{"compound": "Er₂OS₂", "space_group": "P2₁/c", "method": "r²SCAN", "shear modulus [GPa]": 49.6, "Young's modulus [GPa]": 128, "Poisson ratio": 0.29, "density [g/cm³]": 7.39, "hydrostatic bulk modulus [GPa]": 101, "universal anisotropy index": 0.24}
{"compound": "Al₁₂Ta", "space_group": "Im3̄", "method": "r²SCAN", "bulk modulus [GPa]": 83}
{"compound": "Na3BiO3", "space_group": "I-43m", "method": "r²SCAN", "largest Pockels coefficient [pm/V]": 0.19, "largest n3r [pm/V]": 1.18, "largest n3r over the permittivity along the field [pm/V]": 0.18, "refractive index": 1.824}
{"compound": "Rh₃TaTi₄", "space_group": "P4/mmm", "system": "with the lattice vectors of Ti₄TaCu₃", "method": "r²SCAN", "lowest optical phonon at the zone centre (negative if imaginary) [cm⁻¹]": 54.98}
{"compound": "DyNaS₂", "space_group": "R3̄m", "method": "r²SCAN", "strongest Raman line [cm-1]": 220, "mean electronic permittivity": 4.81}
{"compound": "Zr3Co2Rh", "space_group": "Cmmm", "method": "r²SCAN", "formation energy [eV per atom]": -0.49}
{"compound": "IrSc₂Y", "space_group": "Cmcm", "method": "r²SCAN", "states at the Fermi level per eV per atom of its element (Y 4d)": 1.28, "states at the Fermi level per eV per atom of its element (Sc 3d)": 1.14, "states at the Fermi level per eV per atom of its element (Ir 5d)": 0.20}
{"compound": "Ge₂STe", "space_group": "Cm", "method": "PET-MAD-S 1.6 (machine-learned potential)", "remark": "doubtful: it relaxed to a cell whose proportions differ from the given one's by over 8%", "volume [Å³ per atom]": 25.0}
{"compound": "HfN₂Zn", "space_group": "Fdd2", "method": "PBEsol", "remark": "doubtful: it relaxed to a cell whose proportions differ from the given one's by over 8%", "onset of strong absorption (10 per μm) [eV]": 3.445, "reflectance at 589 nm [%]": 23.46, "refractive index at 589 nm": 2.879, "extinction coefficient at 589 nm": 0.000, "refractive index at 193 nm": 1.979, "extinction coefficient at 193 nm": 2.331}
{"compound": "GeNb₂Ru₅", "space_group": "Pbam", "method": "r²SCAN", "absorption of a small sphere in water (400 to 700 nm) [μm²/μm³]": 5.9, "absorption of a small sphere in water (700 to 1350 nm) [μm²/μm³]": 3.2}
{"compound": "InS", "space_group": "P6₃/mmc", "method": "rVV10", "lowest optical phonon at the zone centre (negative if imaginary) [cm⁻¹]": 23.68}
{"compound": "Hg2(AsO4)F", "space_group": "C2/c", "method": "r2SCAN with HSE06 band edges", "p type limit above valence band [eV]": 1.26, "n type limit below conduction band [eV]": -0.32}
{"compound": "Ag₄GeSe₆Si", "space_group": "Cm", "system": "with the lattice vectors of Ag₄SiGeS₆", "method": "r²SCAN", "remark": "doubtful: the gap is so narrow that the bands may be crossed or inverted", "computed smallest direct gap [eV]": 0.308}
{"compound": "Mn4Co3", "space_group": "R-3", "method": "r²SCAN", "net magnetic moment [μB per atom]": 1.87}
{"compound": "CO₂ phase III", "method": "optB86b-vdW", "volume [Å³ per atom]": 14.6, "experiment": "CO2 (Pa-3): volume 14.82 Å³/atom (150 K, diffraction)"}
{"compound": "Ba₂SrZn₂", "space_group": "Cmmm", "method": "r²SCAN", "mean Bader charge (Ba) [e]": 0.98, "mean Bader charge (Sr) [e]": -0.04, "mean Bader charge (Zn) [e]": -0.96}
{"compound": "Ag₂CaIn₅", "space_group": "Immm", "method": "r²SCAN", "wavelength (dip in reflectance) [nm]": 420, "reflectance (dip in reflectance) [%]": 70}
{"compound": "LiO₃Ta", "space_group": "P1̄", "system": "holes", "method": "HSE06 + SOC", "Seebeck coefficient at 300 K (doping 1e+18 per cm³) [μV/K]": 704, "Seebeck coefficient at 300 K (doping 1e+19 per cm³) [μV/K]": 506, "Seebeck coefficient at 300 K (doping 1e+20 per cm³) [μV/K]": 312, "Seebeck coefficient at 300 K (doping 1e+21 per cm³) [μV/K]": 134}
{"compound": "CrCuKSSe₂", "space_group": "P2₁/m", "method": "r²SCAN", "net magnetic moment [μB per atom]": 0.41}
{"compound": "ε-Cu₃Sn", "space_group": "Pmmn", "method": "r2SCAN+rVV10", "bulk modulus [GPa]": 132, "experiment": "bulk modulus 113.8 GPa (ultrasonic pulse-echo)"}
{"compound": "scandium trialuminide (111)/molybdenum disilicide-type molybdenum disilicide (101)", "method": "r2SCAN+rVV10", "work of separation [J/m²]": 2.77, "work of adhesion (at most twice the metal's surface energy) [J/m²]": 2.77, "contact angle [degrees]": 33, "spacing [Å]": 1.92}
{"compound": "NSc₂", "space_group": "P6₃mc", "method": "HSE12", "lowest optical phonon at the zone centre (negative if imaginary) [cm⁻¹]": 65.89}
{"compound": "CsNO₃Os", "space_group": "Pnma", "method": "HSE06", "computed band gap [eV]": 4.31}
{"compound": "BMn₂O₄", "space_group": "Pnma", "method": "r2SCAN+U", "formation energy [eV per atom]": -2.29}